Computed values

* Mg₂NF (I4₁/amd, No. 141), interstitial magnesium, at the chemical potential limit most favorable to the defect: r2SCAN with HSE06 band edges (remark: further charges may be stable) formation energy with Fermi level in mid gap 3.39 eV
* Ag₂TeS (Cmc2₁, No. 36), (110) surface, slab thickness = 12.2 Å: HSE06 (remark: doubtful) computed smallest direct gap 0.900 eV
* Ca3Si8P14 (P21/c): r2SCAN shear modulus 38 GPa, Young's modulus 93 GPa
* YK₂RbF₆ (P2₁/c, No. 14): HSE06 computed band gap 8.47 eV
* orthorhombic-I zirconium dioxide, for T = 600 K: r2SCAN frequency below which heat is carried (50%) 89 cm-1, frequency below which heat is carried (90%) 275 cm-1
* CuNiLa₂ (Amm2, No. 38): HSE06 (remark: without LO-TO splitting) highest zone-center phonon 137 cm-1
* CoHfSi (Pnma, No. 62): r2SCAN+SOC density of states within about 0.4 eV of the Fermi level 0.638 states/eV per atom
* AuNa₂As (Cmcm, No. 63), n-type conduction: r2SCAN + SOC (remark: The undoped crystal's own electrons and holes change the coefficient by 10 μV/K or more up to 10¹⁸ per cm³ at 600 K and up to 10¹⁹ at 900 K, and the second set's often at heavier doping and lower temperature too. Those values hang on the gap, and on giving electrons and holes the same relaxation time. r2SCAN usually makes a gap too narrow. HSE06 gives these bands a gap of 0.69 eV) Seebeck coefficient at 300 K (doping 1e+18 per cm³) -384 μV/K, Seebeck coefficient at 300 K (doping 1e+19 per cm³) -200 μV/K, Seebeck coefficient at 300 K (doping 1e+20 per cm³) -68 μV/K
* Cu2HgTiS4 (I-42m), +1.5% uniaxial strain along [100]: HSE06 lattice constant c 10.67 Å, density 5.114 g/cm³, mean distance to the nearest neighbour 2.324 Å, shortest distance from Hg to its first shell of neighbours 2.557 Å, longest distance from Hg to its first shell of neighbours 2.557 Å, mean transverse strain -0.633 %
* Sr2Sb2O2Se3 (C2/m): r2SCAN bulk modulus 42 GPa
* sodium chromium disulfide (P-3m1, No. 164): WC (remark: doubtful: it includes the strain energy of another functional's geometry) formation energy -0.97 eV/atom
* ZrSnO4 (I41/a), electrons: r2SCAN + SOC Seebeck coefficient at 900 K (doping 1e+18 per cm³) -568 μV/K, Seebeck coefficient at 900 K (doping 1e+19 per cm³) -371 μV/K, Seebeck coefficient at 900 K (doping 1e+20 per cm³) -192 μV/K, Seebeck coefficient at 900 K (doping 1e+21 per cm³) -104 μV/K
* FeAg₂Br₄ (I-42m, No. 121): r2SCAN+U+rVV10 shifted to the HSE06 gap refractive index at long wavelengths 1.93, electronic permittivity 3.73, refractive index at 589 nm 1.99, birefringence at long wavelengths 0.027, birefringence at 589 nm 0.032, Abbe number 19
* RhV₃Nb₂ (P6₃/mmc, No. 194): r2SCAN (remark: metallic, and in good metals electrons carry most of the heat) bulk over shear modulus 2.62, longitudinal sound speed 6.34 km/s, transverse sound speed 3.19 km/s, mean sound speed 3.58 km/s, Debye temperature 430 K, minimum lattice thermal conductivity 1.2 W/(m K)
* BaNaSeF (P4/nmm, No. 129): r2SCAN+D3(BJ)-ATM (remark: doubtful) birefringence (extraordinary less ordinary index) -0.085
* iron thiogallate (I-4, No. 82): r2SCAN nearest neighbours (Ga–S) 2.28 Å, nearest neighbours (Fe–S) 2.34 Å
* Cd₂SiTe₄ (I-42m, No. 121): PBEsol electron effective mass 0.16 m_e
* AlGaGe₂Si₄Te₂ (R3m, No. 160): HSE06 with spin-orbit coupling where it matters, at 300 K density-of-states mass of the electrons in HSE06 1.83 mₑ
* GaAlNa₂Se₄ (I-42m, No. 121): WC electron effective mass 0.18 m_e
* K3UV2Se6 (C2/m): r2SCAN+rVV10 magnetic moment 0.58 μB/atom
* UIn₃Y₃Se₈ (R-3m, No. 166): r2SCAN+rVV10 electrons per atom (filled shells, Y 4d) 1.8, electrons per atom (filled shells, In 5s) 1.9, band centre from the valence band top (filled shells, In 5s) -3.43 eV, electrons per atom (filled shells, In 5p) 0.9, electrons per atom (filled shells, U 6d) 2.4, electrons per atom (filled shells, U 5f) 2.9
* NbK₃S₄ (Pnma, No. 62): r2SCAN+rVV10 rms displacement along one axis at 298 K (K) 0.173 Å, rms displacement along one axis at 298 K (Nb) 0.121 Å, rms displacement along one axis at 298 K (S) 0.158 Å
* AlNd₅Te₄ (I4/m, No. 87): r2SCAN+rVV10 formation energy -1.46 eV/atom
* TiAl3-type Pd₃V, shear strain of +4.5% between the [100] and [001] directions: PBEsol+DMFT largest lasting moment of a d shell in the paramagnet 1.085 μB, largest instantaneous moment of a d shell 2.213 μB, mass enhancement of the quasiparticles 1.843
* Li6FeCl8 (I4/mmm): HSE06 computed band gap 3.93 eV
* CuK₂IBr₆ (I4/mmm, No. 139): r2SCAN+rVV10 electron density of states mass 1.1 m_e, effective density of conduction states at 300 K 2.9e+19 per cm³, distance to the next conduction band 0.00 eV, hole mass 0.13 m_e, hole density of states mass 0.24 m_e, effective density of valence states at 300 K 3e+18 per cm³
* Ba6PtTi5O18 (P3m1), at 600 K: r2SCAN median free path (heat carriers) 8.0 nm, median speed (heat carriers) 2.9 km/s, median lifetime (heat carriers) 2.6 ps
* Au₂Ba₈P (C2/m, No. 12): r2SCAN magnetic moment 0.09 μB/atom
* ScZn (Pnma): r2SCAN formation energy -0.36 eV/atom [observed: ScZn (Pm-3m): formation enthalpy -83 kJ/mol (298 K, high-temperature direct synthesis calorimetry)]
* iron fluorosulfate (C2/c, No. 15), for T = 600 K: r2SCAN+U cubic forces at classical thermal displacements percent of harmonic 20
* ML SnO on a NbN(100) electrode: r2SCAN+rVV10 (remark: the sheet didn't stay whole) unrelaxed work of separation 1.28 J/m², spacing 2.80 Å, work function of the contact 3.16 eV, change of vacuum level on adding the sheet 0.389 eV
* MoPaAcO₆ (Pc, No. 7): r2SCAN magnetic moment 0.22 μB/atom